Calculations on TiCrSn2O8 (Immm) with HSE06 yield a magnetization M of 0.17 μB per atom. Calculations on InMnPSr (#129) with PBEsol yield a magnetization M of 0.24 μB per atom. With r2SCAN, we obtain for MgNSc3 (#6) a magnetization M of 0.00 μB per atom. Calculations on AuPd2 (#71) with r2SCAN yield a magnetization M of 0.15 μB per atom. Calculations on Fe4CoAl5 (P4/mmm) with r2SCAN yield a magnetization M of 0.00 μB per atom. With r2SCAN, we obtain for NbSb2Ti2 (#36) a magnetization M of 0.00 μB per atom. Calculations on AlBa2Mg (#63) with r2SCAN yield a magnetization M of 0.11 μB per atom. With r2SCAN, we obtain for CoIr (#123) a magnetization M of 0.00 μB per atom. With r2SCAN, we obtain for O16Rh3Sr8Ta (#82) a magnetization M of 0.06 μB per atom. With r2SCAN+rVV10, we obtain for La8SnBi5 (I-4) a magnetization M of 0.33 μB per atom. With r2SCAN, we obtain for AsC2GeMn4 (#187) a magnetization M of 0.00 μB per atom. With r2SCAN+U, we obtain for TlFeMo2O8 (Pnma) a magnetization M of 0.00 μB per atom. Calculations on beta-Ca3N2 with r2SCAN+rVV10 yield a magnetization M of 0.00 μB per atom. Calculations on A15 SiV3 (#223) with rev-vdW-DF2 yield a magnetization M of 0.00 μB per atom. With r2SCAN, we obtain for palmierite-type Ba3Nb2O8 (R-3m) a magnetization M of 0.00 μB per atom. Calculations on Br9Cr2Cs3Li (#164) with r2SCAN+U+rVV10 yield a magnetization M of 0.47 μB per atom. Calculations on Mg5NiPt6 (#71) with r2SCAN yield a magnetization M of 0.00 μB per atom. With r2SCAN+U, we obtain for Mg2V4O9 (C2/c) a magnetization M of 0.00 μB per atom. Calculations on Cu3KO2 (#12) with HSE06 yield a magnetization M of 0.00 μB per atom. With HSE06, we obtain for As2PtSr4 (#122) a magnetization M of 0.00 μB per atom. With r2SCAN, we obtain for B3FeRh6 (#8) a magnetization M of 0.49 μB per atom. Measurements on B3FeRh6 (alloy, P63mc) find a saturation moment per atom of 0.36 μB (magnetisation measurement). With r2SCAN, we obtain for CoNiZr3 (#12) a magnetization M of 0.00 μB per atom. Calculations on CoF6Sb (#143) with r2SCAN+U+rVV10 yield a magnetization M of 0.00 μB per atom. With r2SCAN, we obtain for Ti3VIr2 (Pmmm) a magnetization M of 0.00 μB per atom. Calculations on Pb4PuTe5 (I4/mmm) with r2SCAN+rVV10 yield a magnetization M of 0.58 μB per atom. Calculations on Hf2N4NiSr (#63) with r2SCAN yield a magnetization M of 0.00 μB per atom. With r2SCAN, we obtain for cubic MnO3Sr a magnetization M of 0.00 μB per atom. With r2SCAN+rVV10, we obtain for ordered AuTe0.5S0.5 (#8) a magnetization M of 0.00 μB per atom. Calculations on AgO4Pu (#12) with r2SCAN+U yield a magnetization M of 0.00 μB per atom. Calculations on CdIr2La2 (#15) with r2SCAN yield a magnetization M of 0.00 μB per atom. With r2SCAN, we obtain for Ti2Mo2Au6N3 (R-3m) a magnetization M of 0.00 μB per atom. Calculations on CoMo (#221) (with the lattice vectors of TiCo) with TPSS yield a magnetization M of 1.09 μB per atom.